* Ga₃Hf₂ in No. 43, Sn as a dilute alloying solute: r2SCAN (remark: it replaces Ga; with a chemical potential of -0.39 eV for the replaced atom) E_sol relative to the pure solute element 0.38 eV
* AlGaCu₂Te₂Se₂ in No. 5: r2SCAN E_f -0.50 eV atom⁻¹
* Ni3Sn-type AlLa₃ in No. 194: r2SCAN product of resistivity and electron mean free path along the least favourable axis 21.0 ×10⁻¹⁶ Ω m²
* HfTiTe3 in P21/m: r2SCAN+rVV10 net magnetization 0.00 μB per atom
* monoclinic AlNbO4 in C2/m, +1.6% uniaxial strain along [010]: r2SCAN (remark: doubtful) reciprocal of the direction-averaged inverse hole effective mass 3.057 m₀
* ErBi in Fm-3m, electrons: r2SCAN + SOC (remark: The undoped crystal's own electrons and holes change the coefficient by 10 μV/K or more up to 10²¹ per cm³ at 300 K, up to 10²¹ at 600 K and up to 10²¹ at 900 K, and the second set's often at heavier doping and lower temperature too. Those values hang on the overlap, and on giving electrons and holes the same relaxation time. r2SCAN can close a real gap. In the DFT code and without spin-orbit coupling, HSE06 gives these bands no gap) Seebeck coefficient α for a doping density of 1e+18/cm³ at 600 K -12 μV/K, Seebeck coefficient α for a doping density of 1e+19/cm³ at 600 K -12 μV/K, Seebeck coefficient α for a doping density of 1e+20/cm³ at 600 K -13 μV/K, Seebeck coefficient α for a doping density of 1e+21/cm³ at 600 K -17 μV/K
* Cr₄NbTi in No. 216: PBEsol calculated E_gap 0.00 eV
* BaZn₂B₂O₆ in No. 19: r2SCAN low-frequency dielectric constant 11.2
* RhMnHf₂ in No. 123: r2SCAN avg. Im ε_inter for λ from 800 to 2500 nm 24
* InCuNiNb in No. 216: r2SCAN interband part of Im ε(ω) at a photon energy of 3 eV 15, interband part of Im ε(ω) at a photon energy of 5 eV 10
* CdHg₃S₄ in No. 121: r2SCAN+rVV10 energy above the convex hull 35 meV/atom, cohesive energy 2.33 eV atom⁻¹, crystal density 6.87 g/cm3, spin-orbit-corrected formation energy per atom -0.351 eV atom⁻¹
* SnZrO₃ in No. 148, at 600 K: r2SCAN+rVV10 50% quantile of the κL-weighted phonon frequency distribution 40 cm⁻¹, 90% quantile of the κL-weighted phonon frequency distribution 107 cm⁻¹
* ZnCdTe₂ in No. 8, Vac_Cd defect, site 2a at 0.24 0 0.91, in the growth that favours it most: r2SCAN+rVV10 with HSE06 band edges (remark: further charges may be stable) defect formation energy E^f for a mid-gap Fermi level 0.63 eV
* I4/mmm MoSi2(101) on P4mm PbTiO3(100): r2SCAN+rVV10 (remark: this method failed a lab check: work of separation) work per unit area to separate the interface into two free surfaces 1.76 J/m2
* SrSnO3 in Imma, (011) surface, ending in O over Sn, from the bulk band edges: r2SCAN surface IP 7.81 eV [observed: SrSnO3 (Pnma): surface ionisation energy 7.923 eV (film, 11 nm, in situ UPS)]
* Al₃GaNi₄ (1 1 0) surface in No. 123: RPBE DFT-RPBE adsorption energy E_ads of H -0.16 eV, RPBE-calculated adsorption energy E_ads for CH₃ 1.13 eV, DFT-RPBE adsorption energy of atomic hydrogen minus that of CH₃ -1.29 eV
* V₄La₃SrO₁₆ in No. 115: r2SCAN E_f -3.10 eV atom⁻¹
* ZrScCa₂O₆ in No. 14: r2SCAN elastic stiffness constant C11 235 GPa, elastic stiffness constant C12 90.8 GPa, elastic stiffness constant C13 114 GPa, elastic stiffness constant C22 258 GPa, elastic stiffness constant C23 116 GPa, elastic stiffness constant C33 187 GPa
* Y₄LaSb₅ in No. 71: r2SCAN+rVV10 L* 68, a* (CIELAB colour) 0.00, CIELAB b* 1, chroma C* 1
* SrZr₄As₆O₂₄ in No. 148: r2SCAN energy separation ΔE to the next valence band 0.00 eV
* V₁₀Si₆N in No. 162: r2SCAN V 3d PDOS at EF (states/eV/V atom) 1.05, Si 3p PDOS at EF (states/eV/Si atom) 0.061, N 2p PDOS at EF (states/eV/N atom) 0.046
* Fe₃Cr₂VP₆O₂₄ in No. 1: r2SCAN+U energy above the convex hull 46 meV/atom, crystal density 3.51 g/cm3
* Al₃Ga₈Sr₃ in No. 71: r2SCAN compression modulus 55 GPa
* cadmium monoxide (0001) surface in No. 194, 9.5 Å film: HSE06 average nearest-neighbor distance 2.227 Å, vertical distance between the film's topmost and bottommost nuclei 7.138 Å, closest atom–atom distance 2.227 Å
* Cu₂Ga₂Sr₃O₅Se₂ in No. 139: SevenNet-l3i5 (machine-learned potential) E_f -1.79 eV atom⁻¹
* YRu6P4 in P-6m2: r2SCAN interband part of Im ε(ω) at a photon energy of 3 eV 19, interband part of Im ε(ω) at a photon energy of 5 eV 11
* Ga₂BaSi₂O₈ in No. 15, Sn_Ga defect, site 8f at 0.08 0.12 0.53: HSE06 charge-state transition level (+1/0) referenced to the VBM 4.28 eV, donor ionization energy (+1/0) 1.72 eV, acceptor ionization energy (0/-1) 4.30 eV, charge-state transition level (0/-1) under the CBM 1.70 eV
* Li2O in Pnma: DD-RSH-CAM calculated Eg^dir − Eg (DD-RSH-CAM) 0.00 eV
* PbSnLi₈O₈ in No. 38, on the lattice of Li8SnGeO8: PBEsol electron effective mass m* 0.55 m₀
* wurtzite beryllium monoxide in No. 186, Vac_O-Hᵢ complex: HSE06 (remark: some electrons of v_O(-4) may be the host's own; v_O(-4) has rearranged away from the named sites; v_O(-4) may not be converged; the host may rearrange around v_O(-4)) complex binding energy for Fermi energy at the conduction band edge (energy cost of separating the pair) -0.73 eV
* Heusler InCu₂Gd: MS-PBEl DOS near EF (about ±0.2 eV) 0.350 states/eV per atom, mean carrier speed at the Fermi energy 6.647 10⁵ m/s, degree of spin polarisation around EF -23.13 %, max. atomic spin moment ms 6.908 μ_B
* grossite monocalcium dialuminate, p-type conduction: HSE06 + SOC maximum power factor per unit relaxation time (PF/τ) at room temperature 14 ×10¹⁰ W/(m K² s), maximum power factor per unit relaxation time (PF/τ) at 600 K 19 ×10¹⁰ W/(m K² s), maximum power factor per unit relaxation time (PF/τ) at 900 K 22 ×10¹⁰ W/(m K² s)